PBEsol run on Mg2AsP7 (P1) finished: theoretical smallest direct gap = 0.466 eV
r²SCAN0 run on MgCd3SeTe3 (R3m, No. 160) finished: theoretical smallest direct gap = 2.272 eV
LAK run on CuBaPSe4 (I-4, No. 82), on the lattice of BaCuPS4 finished: theoretical smallest direct gap = 1.529 eV
HSE06 run on Pb2HgBr4 (001) (C2/m, No. 12), 14.4 Å film finished: theoretical smallest direct gap = 2.849 eV
r2SCAN run on Al4N3P (Cm) finished: theoretical smallest direct gap = 0.898 eV
HSE12 run on CaNa4Sb2 (R-3m, No. 166) finished: theoretical smallest direct gap = 1.546 eV
HSE06 run on TlCdCsP2 (C2/m, No. 12), on the lattice of CsCdInP2 finished: theoretical smallest direct gap = 0.751 eV
LDA run on AlGaInAs3 (Imm2, No. 44), on the lattice of InGaAlP3 finished: theoretical smallest direct gap = 0.953 eV
HISS+SOC run on Cs2TeCl4I2 (101) (I4/mmm, No. 139), 12.5 Å film finished: theoretical smallest direct gap = 2.774 eV
HSE06 run on CdSnSiO5 (C2/c) finished: theoretical smallest direct gap = 4.250 eV
HSE06 run on VLiMgO4 (Cmcm, No. 63), at 10 GPa finished: theoretical smallest direct gap = 5.327 eV [measured: VLiMgO4 (Cmcm) at ambient pressure: band gap = 3.43 eV (powder, UV-Vis diffuse reflectance)]
HISS+SOC run on Zn2Cd2S3Te (R3m, No. 160), -2% biaxial strain in the (0001) plane finished: theoretical smallest direct gap = 0.364 eV, energy relative to the unstrained cell = 7.026 meV/atom, mean in-plane stress, positive in tension = -2.395 GPa
HSE06 run on MgHg4STe4 (Imm2), (010) surface, 9.1 Å film finished: theoretical smallest direct gap = 1.486 eV
HSE06 run on TlSbSeTe (R3m, No. 160) finished: theoretical smallest direct gap = 0.442 eV, hole mass (harmonic mean over directions) = 0.184 m_e
r²SCAN0 run on Ga3BiSe4Te2 (Cm), on the lattice of BiSb3Se4Te2 finished: theoretical smallest direct gap = 1.308 eV
TPSSh run on Pb3Sn3S2Se4 (C2, No. 5), +0.5% biaxial strain in the (010) plane (remark: doubtful: the gap is so narrow that the bands may be crossed or inverted) finished: theoretical smallest direct gap = 0.128 eV
PBEsol+D3 run on zinc-blende GaN (F-43m), +2.25% uniaxial strain along [111], other dimensions held finished: theoretical smallest direct gap = 1.553 eV [measured: unstrained GaN (zincblende, F-43m): band gap = 3.3 eV (extrapolated to 0 K)]
HSE06 run on Cd2YSbO6 (R3, No. 146), +0.75% shear strain between [0001] and [11-20] finished: theoretical smallest direct gap = 3.535 eV, energy relative to the unstrained cell = 0.174 meV/atom, shear stress = 0.567 GPa
PBEsol run on LaTeF (P4/nmm) finished: theoretical smallest direct gap = 0.446 eV
GW (G₀W₀@HSE06) run on HfAg2Rb2O4 (C222, No. 21) finished: theoretical smallest direct gap = 3.473 eV
r2SCAN run on ZnMg2O3 (Immm, No. 71), +3.6% shear strain between [010] and [100] finished: theoretical smallest direct gap = 4.252 eV
HISS run on AgAt (110) (F-43m, No. 216), 14.1 Å film (remark: doubtful: the cells may differ in a second way, such as a distortion that only some of them made, so their differences needn't come from the stated change) finished: theoretical smallest direct gap = 2.053 eV
TPSSh run on tetragonal perovskite TiPbO3, +1% biaxial strain in the (110) plane finished: theoretical smallest direct gap = 3.646 eV
LDA run on PbCa2SrTe4 (P2/m, No. 10) finished: theoretical smallest direct gap = 1.834 eV
TASK run on Zn4As2IBr (I-4, No. 82), +0.8% biaxial strain in the (100) plane finished: theoretical smallest direct gap = 2.704 eV
HSEsol run on GeSi4C5 (I-4, No. 82) finished: theoretical smallest direct gap = 2.903 eV
WC run on NbRhSi (F-43m) finished: theoretical smallest direct gap = 0.756 eV
r2SCAN run on SbGaO3 (R3m, No. 160), on the lattice of SbAlO3 finished: theoretical smallest direct gap = 3.637 eV
HSE06 run on AgYS2 (Pmm2, No. 25) (remark: doubtful) finished: theoretical smallest direct gap = 1.821 eV
HSE06 run on Cd4Te2SSe (Cm, No. 8) finished: theoretical smallest direct gap = 1.381 eV, hole mass (harmonic mean over directions) = 0.359 m_e
LDA run on SiGeO4 (P2/c) finished: theoretical smallest direct gap = 3.411 eV
GLLB-SC run on InAl2N3 (P3m1), +2% uniaxial strain along [0001], other dimensions held finished: theoretical smallest direct gap = 2.111 eV